First-principles data

formula; space group; case; functional; result; measured
LaSiP3; P21/c, no. 14; -; r²SCAN; "mean on site force constant (La) 105 N/m; mean on site force constant (Si) 241 N/m; mean on site force constant (P) 165 N/m"; -
IrZnAsO6; P-31c, no. 163; at 300 K; r²SCAN; "lattice thermal conductivity (a) 8.5 W/(m K); lattice thermal conductivity (b) 8.5 W/(m K); lattice thermal conductivity (c) 4.0 W/(m K)"; -
Ba4Co3NbO12 (barium cobalt niobium oxide); P1, no. 1; -; r2SCAN+U; "mean Bader basin volume (Ba) 21.3 Å³; mean Bader basin volume (Co) 6.9 Å³; mean Bader basin volume (Nb) 8.9 Å³; mean Bader basin volume (O) 11.9 Å³"; -
Rb2LiBaBr5 (rubidium lithium barium bromide); Cmc21, no. 36; -; r2SCAN+rVV10; volume 35 Å³/atom; -
YGG (Ga5Y3O12); -; -; HSE06; computed band gap 5.4 eV; optical gap = 5.5 eV (295 K, absorption onset)
LaMn4Si2 (lanthanum manganese silicide); P42/mnm, no. 136; -; r²SCAN; resistivity times mean free path along worst axis 34.6 ×10⁻¹⁶ Ω m²; -
Bi5Ga2O12 (bismuth gallium oxide); C2/m, no. 12; -; r²SCAN; bulk modulus 129 GPa; -
Zr2Ir3Cd2 intermetallic; R-3m, no. 166; +2.4% uniaxial strain along [1-100]; r²SCAN; "density of states within about 0.2 eV of the Fermi level 0.478 states/eV per atom; energy relative to the unstrained cell 4.899 meV/atom; uniaxial stress, positive in tension 3.360 GPa"; -
NaCeVF6 (sodium cerium vanadium fluoride); P-31c, no. 163; -; r2SCAN+U; "energy above hull 113 meV/atom; density 4.14 g/cm³"; -
Bi2O2Te; I4/mmm, no. 139; -; HSE06; "computed widest gap near the Fermi level 0.301 eV; computed gap between filled and empty levels 0.301 eV"; -
Cs3Rb2AgSb2 (cesium rubidium silver antimonide); R-3m, no. 166; -; r²SCAN; mean electron mass 0.21 m_e; -
kieserite-type CoSeO4·H2O; -; -; r2SCAN+U; "Neel temperature 20 K; mean field temperature 28 K; Curie Weiss temperature -22 K; magnon bandwidth 5.3 meV; fastest magnon speed 2.2 km/s; slowest magnon speed 1.7 km/s"; -
Mg3CdO4 (magnesium cadmium oxide); P-6m2, no. 187; -; PBEsol; bulk modulus 124 GPa; -
Ni2Mn3TiP6O24; P1, no. 1; -; HSE06; computed band gap 2.1 eV; -
Rb3NaPu2Se6 (rubidium sodium plutonium selenide); C2/m, no. 12; -; r2SCAN+rVV10; distance to the next valence band of its spin 0.08 eV; -
C10H10N6O; C2/c, no. 15; -; r2SCAN+rVV10; "electrons per atom (filled shells, C 2p) 2.7; band centre from the valence band top (filled shells, C 2p) -5.13 eV; electrons per atom (filled shells, H 1s) 0.6; band centre from the valence band top (filled shells, H 1s) -6.45 eV; electrons per atom (filled shells, O 2p) 5.1; band centre from the valence band top (filled shells, O 2p) -3.00 eV"; -